Calculated properties

When In2Al3As2Sb3 (R3m) is calculated with DFT (r2SCAN), the volumetric mass density is 4.728 g cm⁻³, the mean nearest-neighbour distance is 2.610 Å, the length of lattice vector a is 4.341 Å and the average nearest-neighbor distance at the 4-coordinate Al site is 2.632 Å.
When Ti6Al2C (Fm-3m) is calculated with DFT (r2SCAN), the Ti root mean square displacement (1D RMSD) at 0 K is 0.046 Å, the Al root mean square displacement (1D RMSD) at 0 K is 0.052 Å and the C root mean square displacement (1D RMSD) at 0 K is 0.057 Å.
We ran hybrid DFT (HSE06) on Ge_Si substitutional impurity at the Ti5Si3(0001)∥Si(111) interface (impurity sheet density 1.95×10¹⁴ cm⁻²) (remark: another sort of site lies lower; an idealized interface; the same calculation in r2SCAN failed its lab check) and found that its barrier height for electrons (ΦB,n) is 0.65 eV and its hole Schottky barrier height is 0.51 eV.
When Hf4AlGe (I422) is calculated with DFT (r2SCAN), the unscreened free-electron (Drude) plasma energy is 3.15 eV, the minimum principal-axis bare plasma energy ħω_p,min is 2.80 eV, the first (lowest) plasmon energy is 17.02 eV, the solar absorptance at zero transmittance is 47 %, the T_vis of a 10 nm film is 29 % and the spectral width of the hyperbolic regime is 0.00 eV.
When FeAlO4 (I41md) is calculated with hybrid DFT (HSE06), the largest absolute integrated magnetization in any Fe atomic sphere is 2.58 μB.
We ran DFT (r2SCAN) on Ta5Ga (Cmmm) and found that its bulk modulus B0 is 194 GPa.
We ran DFT (r2SCAN) on EuTiO3Cl (C2/m) (at 600 K) and found that its third-order anharmonic force in classically sampled thermal configurations as a percent of the harmonic force is 21, its percentage contribution of four-phonon processes to the scattering of heat-carrying phonons is 13 and its tunnelling contribution as a percentage of thermal conductivity is 26.
We ran DFT (r2SCAN) on Au6ZnSn (C2/m) and found that its abs. cross section per particle volume (small sphere in water, 400–700 nm) is 20 μm²/μm³ and its abs. cross section per particle volume (small sphere in water, 700–1350 nm) is 2.5 μm²/μm³.
When CuNi3O6 (P-1) (double counting: following, bands: r2scan, kelvin: 600) is calculated with r2SCAN+DMFT at 600 K, paramagnetic, with an assumed rate for phonons, the ρ(T = 600 K) calculated within DMFT is 384 μΩ·cm and the DFT+DMFT thermopower S(600 K) is -46.4 uV/K.
When RbBe2F5 (C2) is calculated with DFT (r2SCAN), the refractive index for light polarized at θ = 1° from z and φ = 0° from x is 1.354, the refractive index for light polarized along the b axis is 1.356 and the refractive index for light polarized at θ = 89° from z and φ = 180° from x is 1.360. In experiments on RbBe2F5 (phase not stated), the refractive index is 1.332 (mean index).
When MnFe14Ge (Cmmm) is calculated with DFT (r2SCAN), the magnetic moment at the Mn site is 3.08 μB and the magnetic moment at the Ge site is -0.12 μB.
When SnWO4 (P21/c) is calculated with DFT (r2SCAN) (remark: without LO-TO splitting), the ω_max(Γ) is 873 cm^-1. In experiments on SnWO4 (Pnna), the highest zone-centre phonon is 778 cm⁻¹ (powder, micro-Raman spectroscopy).